Computed values

According to DFT-r2SCAN, Mn4Ni15Ga in P4/mmm has a site magnetic moment (max.) of 3.54 Bohr magnetons, a magnetisation μ0M of 1.21 T, a magnitude of the spin polarization at the Fermi level of 35 % and a magnetic energy difference ΔE = E_other − EFM (lowest-energy other order) of 6 meV per magnetic atom.

According to r²SCAN+rVV10, the bismuth iridium oxide BiIr2O7 in P2/c (remark: the magnetic order is undecided) has a site magnetic moment (max.) of 0.07 Bohr magnetons, a magnetisation μ0M of 0.04 T, a magnitude of the spin polarization at the Fermi level of 21 % and a magnetic energy difference ΔE = E_other − EFM (lowest-energy other order) of 1 meV per magnetic atom.

According to r²SCAN+rVV10, the manganese gold niobium sulfide MnAuNbS4 in P3m1 (remark: the magnetic order is undecided) has a site magnetic moment (max.) of 3.30 Bohr magnetons, a magnetisation μ0M of 0.28 T, a magnitude of the spin polarization at the Fermi level of 51 % and a magnetic energy difference ΔE = E_other − EFM (lowest-energy other order) of 0.0 meV per magnetic atom.

At the DFT-r2SCAN level, Ta2Cr2C3 in R-3m shows a site magnetic moment (max.) of 1.99 Bohr magnetons, a magnetisation μ0M of 0.00 T, a magnitude of the spin polarization at the Fermi level of 0.00 % and a magnetic energy difference ΔE = E_other − EFM (lowest-energy other order) of -129 meV per magnetic atom.

According to DFT-r2SCAN, the Y-Fe-Pd compound Y2Fe2Pd in I4/mmm has a site magnetic moment (max.) of 2.68 Bohr magnetons, a magnetisation μ0M of 0.54 T, a magnitude of the spin polarization at the Fermi level of 34 % and a magnetic energy difference ΔE = E_other − EFM (lowest-energy other order) of 19 meV per magnetic atom.

At the revTPSS level, the Ho-Co-Ga compound Ho3Co4Ga4 in Immm (remark: 4f moments left out) shows a site magnetic moment (max.) of 0.91 Bohr magnetons, a magnetisation μ0M of 0.00 T, a magnitude of the spin polarization at the Fermi level of 0.00 % and a magnetic energy difference ΔE = E_other − EFM (lowest-energy other order) of -12 meV per magnetic atom.

According to DFT-r2SCAN, CaBiFeB2O7 in Cmm2 has a site magnetic moment (max.) of 3.70 Bohr magnetons, a magnetisation μ0M of 0.00 T and a magnetic energy difference ΔE = E_other − EFM (lowest-energy other order) of -21 meV per magnetic atom.

At the DFT-r2SCAN level, the lithium magnesium chromium selenide LiMgCr4Se8 in F-43m shows a site magnetic moment (max.) of 2.91 Bohr magnetons, a magnetisation μ0M of 0.43 T, a magnitude of the spin polarization at the Fermi level of 91 % and a magnetic energy difference ΔE = E_other − EFM (lowest-energy other order) of 28 meV per magnetic atom.

At the DFT-HSE06 level, W5O12 in P213 shows a site magnetic moment (max.) of 1.19 Bohr magnetons, a magnetisation μ0M of 0.00 T and a magnetic energy difference ΔE = E_other − EFM (lowest-energy other order) of -82 meV per magnetic atom.

At the DFT-r2SCAN level, the titanium vanadium nitride Ti4VN5 in I4/m shows a site magnetic moment (max.) of 1.43 Bohr magnetons, a magnetisation μ0M of 0.00 T, a magnitude of the spin polarization at the Fermi level of 0.00 % and a magnetic energy difference ΔE = E_other − EFM (lowest-energy other order) of -69 meV per magnetic atom.

At the DFT-r2SCAN level, the manganese iron silicide Mn3Fe2Si3 in P6_3/mcm shows a site magnetic moment (max.) of 3.20 Bohr magnetons, a magnetisation μ0M of 1.54 T, a magnitude of the spin polarization at the Fermi level of 21 % and a magnetic energy difference ΔE = E_other − EFM (lowest-energy other order) of 18 meV per magnetic atom.

At the DFT-r2SCAN level, Na4Sn2OsVO12 in P-1 (remark: the magnetic order is undecided) shows a site magnetic moment (max.) of 0.41 Bohr magnetons, a magnetisation μ0M of 0.05 T and a magnetic energy difference ΔE = E_other − EFM (lowest-energy other order) of 0.0 meV per magnetic atom.

At the DFT-r2SCAN level, Mn3B in P42/n shows a site magnetic moment (max.) of 2.78 Bohr magnetons, a magnetisation μ0M of 0.00 T and a magnitude of the spin polarization at the Fermi level of 0.00 %.

At the DFT-r2SCAN level, the calcium gold telluride Ca4AuTe3 in Pm-3m shows a site magnetic moment (max.) of 0.08 Bohr magnetons, a magnetisation μ0M of 0.04 T and a magnitude of the spin polarization at the Fermi level of 60 %.

At the r²SCAN+U level, Na2VHO2 in C2/m shows a site magnetic moment (max.) of 1.54 Bohr magnetons, a magnetisation μ0M of 0.00 T and a magnetic energy difference ΔE = E_other − EFM (lowest-energy other order) of -31 meV per magnetic atom.

At the DFT-PBEsol level, copper metavanadate (CuV2O6) in P-1 shows a site magnetic moment (max.) of 0.55 Bohr magnetons, a magnetisation μ0M of 0.00 T and a magnetic energy difference ΔE = E_other − EFM (lowest-energy other order) of -1 meV per magnetic atom. When it is measured, the ordered moment is 0.7 μB (triclinic, for Cu, 0 K, powder neutron diffraction with NMR extrapolation).